Simulation summary

hexagonal cadmium(II) telluride by RS-DDH → calculated largest gap near EF 1.605 eV, calculated highest occupied to lowest unoccupied eigenvalue gap 1.605 eV [measured: CdTe (P63mc): band gap 1.47 eV (film, UV-Vis absorption)]
CsCeSn₂Br₈ (P1̄) by DFT-HSE06 → largest magnitude of the magnetisation integrated over one Ce-centred atomic sphere 0.99 μB
Rb2AuF (Cmcm) by r2SCAN+SOC → conduction-band effective mass 0.63 mₑ
P-6m2 MoC(10-11) on R-3m Bi2Te3(0001) by r2SCAN+rVV10 → minimum atom–atom distance between film and substrate 2.69 Å, interface dipole barrier -0.390 eV
Rb₂Ti₂O₅ (rubidium dititanate) (C2/m) by DFT-r2SCAN → G-modulus 34 GPa, elastic modulus 87 GPa
B20 iron monogermanide (P2₁3) by DFT-HSE06 → site-resolved spin magnetic moment of Fe 2.89 μB [measured: ordered moment 1 μB (cubic B20, for Fe, quoted from earlier work)]
PdPt₉Al₂ (P4/mmm) by DFT-r2SCAN → CIELAB lightness 84, a* coordinate in CIELAB color space -1, colour coordinate b* 3, chroma (C*ab) 3
ordered LaMg₀.₅Zn₁.₅Au₂ (P4̄m2) by DFT-r2SCAN → intraband plasma frequency 4.71 eV, Fermi-surface rms average of vF 5.23 ×10⁵ m/s, ρλ 12.3 ×10⁻¹⁶ Ω m², lowest free-carrier plasma energy 3.79 eV, max. plasma freq. 5.11 eV, resistivity scaling figure of merit ρλ for the best axis 10.3 ×10⁻¹⁶ Ω m²